DFT results

1. triclinic BaFeSn2F8 [P-1, triclinic]: DFT-HSE06 maximum absolute local magnetic moment on Fe (atomic-sphere integration) 3.42 Bohr magnetons
2. triclinic LaTi11O20 [P-1, triclinic]: DFT-HSE06 maximum absolute local magnetic moment on Ti (atomic-sphere integration) 0.65 Bohr magnetons
3. Cu2O(SeO3) [P21/c]: DFT-HSE06 maximum absolute local magnetic moment on Cu (atomic-sphere integration) 0.74 Bohr magnetons, maximum absolute local magnetic moment on O (atomic-sphere integration) 0.15 Bohr magnetons; vs measured: Cu2O(SeO3) (P213): ordered moment = 0.61 μB (for Cu, total ordered moment per Cu, two-sublattice ferrimagnetic model, neutron powder diffraction)
4. cubic Ba4CaHf3O12 [Im-3m, cubic]: DFT-HSE06 maximum absolute local magnetic moment on O (atomic-sphere integration) 0.28 Bohr magnetons
5. orthorhombic CoCl2·H2O [Pna21, orthorhombic]: DFT-HSE06 maximum absolute local magnetic moment on Co (atomic-sphere integration) 2.57 Bohr magnetons
6. triclinic YAg7F12 [P-1, triclinic]: DFT-HSE06 maximum absolute local magnetic moment on Ag (atomic-sphere integration) 0.58 Bohr magnetons, maximum absolute local magnetic moment on F (atomic-sphere integration) 0.12 Bohr magnetons
7. clinopyroxene MnGeO3: DFT-HSE06 maximum absolute local magnetic moment on Mn (atomic-sphere integration) 4.24 Bohr magnetons; vs measured: ordered moment = 4.29 μB (for Mn, 4 K, neutron powder diffraction)
8. copper metaborate CuB2O4: DFT-HSE06 maximum absolute local magnetic moment on Cu (atomic-sphere integration) 0.77 Bohr magnetons
9. orthorhombic KEuFeO3 [Cmcm, orthorhombic]: DFT-HSE06 maximum absolute local magnetic moment on Eu (atomic-sphere integration) 6.53 Bohr magnetons, maximum absolute local magnetic moment on Fe (atomic-sphere integration) 3.60 Bohr magnetons, maximum absolute local magnetic moment on O (atomic-sphere integration) 0.25 Bohr magnetons
10. monoclinic AuRhF5 [C2/c, monoclinic]: DFT-HSE06 maximum absolute local magnetic moment on Au (atomic-sphere integration) 0.60 Bohr magnetons
11. monoclinic Sr3AcV2O8 [C2, monoclinic]: DFT-HSE06 maximum absolute local magnetic moment on V (atomic-sphere integration) 1.42 Bohr magnetons
12. monoclinic Sr2Cu(BO3)2 [C2/m, monoclinic]: DFT-HSE06 maximum absolute local magnetic moment on Cu (atomic-sphere integration) 0.73 Bohr magnetons